r2SCAN predicts that CaLa2HfO6 [P2_1/c] (temperature: 300 K) has a lattice thermal conductivity κL of 2.3 W/mK, a kL (no isotope scattering) of 2.3 W/mK, a κL at 100 nm grain size of 1.7 W/mK, a phonon thermal diffusivity of 0.97 mm²/s, a ρc_v of 2.37 MJ/(m³ K) and a heat-capacity-weighted phonon–phonon linewidth in per cent of frequency of 4.3. r2SCAN gives SrMg2MoN4 [Pmn21] (at 300 K) a lattice thermal conductivity κL of 8.5 W/mK, a kL (no isotope scattering) of 8.6 W/mK, a κL at 100 nm grain size of 4.4 W/mK, a phonon thermal diffusivity of 4.0 mm²/s, a ρc_v of 2.11 MJ/(m³ K) and a heat-capacity-weighted phonon–phonon linewidth in per cent of frequency of 1.3. r2SCAN predicts that Ba4Cu2O7 [P21/c] (at 600 K) has a lattice thermal conductivity κL of 2.0 W/mK, a kL (no isotope scattering) of 2.0 W/mK, a κL at 100 nm grain size of 1.6 W/mK, a phonon thermal diffusivity of 0.81 mm²/s, a ρc_v of 2.47 MJ/(m³ K) and a heat-capacity-weighted phonon–phonon linewidth in per cent of frequency of 7.0. r2SCAN predicts that CaSiTeO6 [P312] (temperature: 300 K) has a κph ∥ a of 17 W/mK, a b-axis lattice thermal conductivity of 17 W/mK and a lattice thermal conductivity along [001] of 6.1 W/mK. r2SCAN predicts that RbY2CuS4 [Cmcm] (temperature: 600 K) has a lattice thermal conductivity κL of 1.5 W/mK, a kL (no isotope scattering) of 1.5 W/mK, a κL at 100 nm grain size of 1.2 W/mK, a phonon thermal diffusivity of 0.89 mm²/s, a ρc_v of 1.74 MJ/(m³ K) and a heat-capacity-weighted phonon–phonon linewidth in per cent of frequency of 4.6. r2SCAN predicts that TlEuMo2O8 [P4/nnc] (temperature: 300 K) has a κph ∥ a of 1.0 W/mK, a b-axis lattice thermal conductivity of 1.0 W/mK and a lattice thermal conductivity along [001] of 1.2 W/mK. r2SCAN+rVV10 predicts that Rb3FeS3 [Cmce] (temperature: 300 K) has a κph ∥ a of 0.57 W/mK, a b-axis lattice thermal conductivity of 0.54 W/mK and a lattice thermal conductivity along [001] of 0.69 W/mK. r2SCAN+rVV10 predicts that ZnIn2Te2S2 [P1] (temperature: 600 K) has a lattice thermal conductivity κL of 2.5 W/mK, a kL (no isotope scattering) of 2.5 W/mK, a κL at 100 nm grain size of 1.6 W/mK, a phonon thermal diffusivity of 1.7 mm²/s, a ρc_v of 1.43 MJ/(m³ K) and a heat-capacity-weighted phonon–phonon linewidth in per cent of frequency of 4.0. r2SCAN gives A15 V3Rh (temperature: 600 K) (remark: metallic, and in good metals electrons carry most of the heat; by r2SCAN, their part is 32 W/(m K) at 300 K; the lattice part leaves out scattering by electrons, so may be too high) a lattice thermal conductivity κL of 27 W/mK, a kL (no isotope scattering) of 27 W/mK, a κL at 100 nm grain size of 19 W/mK, a phonon thermal diffusivity of 9.1 mm²/s, a ρc_v of 3.02 MJ/(m³ K) and a heat-capacity-weighted phonon–phonon linewidth in per cent of frequency of 0.33. r2SCAN gives AgCd2GaO4 [I-42m] (temperature: 300 K) a κph ∥ a of 1.3 W/mK, a b-axis lattice thermal conductivity of 1.3 W/mK and a lattice thermal conductivity along [001] of 1.1 W/mK. r2SCAN+U gives Sr2MnTaO6 [P2_1/c] (temperature: 600 K) a lattice thermal conductivity κL of 2.1 W/mK, a kL (no isotope scattering) of 2.1 W/mK, a κL at 100 nm grain size of 2.0 W/mK, a phonon thermal diffusivity of 0.68 mm²/s, a ρc_v of 3.10 MJ/(m³ K) and a heat-capacity-weighted phonon–phonon linewidth in per cent of frequency of 6.4. r2SCAN gives LiNbO3-type PbZnO3 (temperature: 300 K) a lattice thermal conductivity κL of 5.5 W/mK, a kL (no isotope scattering) of 5.5 W/mK, a κL at 100 nm grain size of 3.5 W/mK, a phonon thermal diffusivity of 2.0 mm²/s, a ρc_v of 2.79 MJ/(m³ K) and a heat-capacity-weighted phonon–phonon linewidth in per cent of frequency of 3.0. r2SCAN gives Co2MnSe4 [Fd-3m] (temperature: 300 K) a lattice thermal conductivity κL of 12 W/mK, a kL (no isotope scattering) of 13 W/mK, a κL at 100 nm grain size of 5.8 W/mK, a phonon thermal diffusivity of 5.9 mm²/s, a ρc_v of 2.04 MJ/(m³ K) and a heat-capacity-weighted phonon–phonon linewidth in per cent of frequency of 0.48. r2SCAN+rVV10 gives C4H4CdN10 [Pbcn] (temperature: 300 K) a lattice thermal conductivity κL of 2.1 W/mK, a kL (no isotope scattering) of 2.2 W/mK, a κL at 100 nm grain size of 1.8 W/mK, a phonon thermal diffusivity of 1.2 mm²/s and a ρc_v of 1.76 MJ/(m³ K). r2SCAN predicts that Cu2HgGeTeS3 [Cm] (temperature: 300 K) has a κph ∥ a of 1.3 W/mK, a b-axis lattice thermal conductivity of 1.3 W/mK and a lattice thermal conductivity along [001] of 1.1 W/mK. r2SCAN+rVV10 predicts that ordered GaTe0.25Se0.75 [P6_3mc] (temperature: 600 K) has a lattice thermal conductivity κL of 5.5 W/mK, a kL (no isotope scattering) of 5.6 W/mK, a κL at 100 nm grain size of 3.6 W/mK, a phonon thermal diffusivity of 3.5 mm²/s, a ρc_v of 1.57 MJ/(m³ K) and a heat-capacity-weighted phonon–phonon linewidth in per cent of frequency of 1.9. r2SCAN predicts that ordered MgSe0.5S0.5 [I-42d] (temperature: 600 K) has a κph ∥ a of 6.4 W/mK, a b-axis lattice thermal conductivity of 6.4 W/mK and a lattice thermal conductivity along [001] of 6.4 W/mK. r2SCAN+rVV10 predicts that CrTeSe4 [C2/m] (temperature: 300 K) has a lattice thermal conductivity κL of 8.6 W/mK, a kL (no isotope scattering) of 8.8 W/mK, a κL at 100 nm grain size of 5.3 W/mK, a phonon thermal diffusivity of 5.3 mm²/s, a ρc_v of 1.63 MJ/(m³ K) and a heat-capacity-weighted phonon–phonon linewidth in per cent of frequency of 0.99. r2SCAN gives ScCrN2 [R-3m] (temperature: 300 K) a lattice thermal conductivity κL of 44 W/mK, a kL (no isotope scattering) of 45 W/mK, a κL at 100 nm grain size of 23 W/mK, a phonon thermal diffusivity of 15 mm²/s, a ρc_v of 3.00 MJ/(m³ K) and a heat-capacity-weighted phonon–phonon linewidth in per cent of frequency of 0.70. r2SCAN+rVV10 gives Ga2SeS2 [I41md] (at 300 K) a κph ∥ a of 4.4 W/mK, a b-axis lattice thermal conductivity of 4.4 W/mK and a lattice thermal conductivity along [001] of 4.1 W/mK. r2SCAN+rVV10 gives MgSb2S4 [C2/m] (at 600 K) a b-axis lattice thermal conductivity of 3.1 W/mK. r2SCAN+U predicts that rhodochrosite (manganese(II) carbonate) [R-3c] (temperature: 300 K) has a lattice thermal conductivity κL of 6.7 W/mK, a kL (no isotope scattering) of 6.7 W/mK, a κL at 100 nm grain size of 5.2 W/mK, a phonon thermal diffusivity of 2.6 mm²/s, a ρc_v of 2.54 MJ/(m³ K) and a heat-capacity-weighted phonon–phonon linewidth in per cent of frequency of 1.7. Experimentally, it has a thermal conductivity of 3.85 W/(m K) (polycrystal, 97% dense, 304 K, measured on a machined disk). r2SCAN predicts that LiInRh4O8 [F-43m] (temperature: 300 K) has a lattice thermal conductivity κL of 30 W/mK, a kL (no isotope scattering) of 30 W/mK, a κL at 100 nm grain size of 13 W/mK, a phonon thermal diffusivity of 11 mm²/s, a ρc_v of 2.66 MJ/(m³ K) and a heat-capacity-weighted phonon–phonon linewidth in per cent of frequency of 0.79. r2SCAN+rVV10 predicts that Sr2CaS3 [P-3m1] (temperature: 600 K) has a κph ∥ a of 4.1 W/mK, a b-axis lattice thermal conductivity of 4.1 W/mK and a lattice thermal conductivity along [001] of 3.6 W/mK. r2SCAN gives SrB2S4 [Cccm] (at 300 K) a lattice thermal conductivity κL of 8.7 W/mK, a kL (no isotope scattering) of 9.0 W/mK, a κL at 100 nm grain size of 6.2 W/mK, a phonon thermal diffusivity of 5.3 mm²/s, a ρc_v of 1.64 MJ/(m³ K) and a heat-capacity-weighted phonon–phonon linewidth in per cent of frequency of 1.3. r2SCAN gives Sr3CoN3 [P6_3/m] (temperature: 600 K) a κph ∥ a of 2.3 W/mK, a b-axis lattice thermal conductivity of 2.3 W/mK and a lattice thermal conductivity along [001] of 3.6 W/mK. r2SCAN+rVV10 predicts that SiS [Cmc21] (at 600 K) has a lattice thermal conductivity κL of 5.6 W/mK, a kL (no isotope scattering) of 5.6 W/mK, a κL at 100 nm grain size of 4.8 W/mK, a phonon thermal diffusivity of 3.1 mm²/s, a ρc_v of 1.77 MJ/(m³ K) and a heat-capacity-weighted phonon–phonon linewidth in per cent of frequency of 4.6. r2SCAN gives Ce3BeCrS7 [P6_3] (temperature: 600 K) a κph ∥ a of 1.0 W/mK, a b-axis lattice thermal conductivity of 1.0 W/mK and a lattice thermal conductivity along [001] of 1.9 W/mK. r2SCAN predicts that La2O2S [P63/mmc] (at 300 K) has a κph ∥ a of 11 W/mK, a b-axis lattice thermal conductivity of 11 W/mK and a lattice thermal conductivity along [001] of 7.3 W/mK. In the lab, La2O2S (hexagonal, P-3m1) shows a thermal conductivity of 0.05 W/(cm K) (single crystal). r2SCAN gives Cd2B2O5 [P-1] (at 300 K) a lattice thermal conductivity κL of 2.4 W/mK, a kL (no isotope scattering) of 2.5 W/mK, a κL at 100 nm grain size of 1.9 W/mK, a phonon thermal diffusivity of 1.0 mm²/s, a ρc_v of 2.33 MJ/(m³ K) and a heat-capacity-weighted phonon–phonon linewidth in per cent of frequency of 4.2. r2SCAN gives ordered Ba0.5Ca1.5Ge [Pmc2_1] (temperature: 300 K) a κph ∥ a of 0.93 W/mK, a b-axis lattice thermal conductivity of 0.75 W/mK and a lattice thermal conductivity along [001] of 0.84 W/mK. r2SCAN+rVV10 predicts that VWSe2S2 [P-6m2] (at 600 K) has a κph ∥ a of 39 W/mK, a b-axis lattice thermal conductivity of 39 W/mK and a lattice thermal conductivity along [001] of 0.90 W/mK.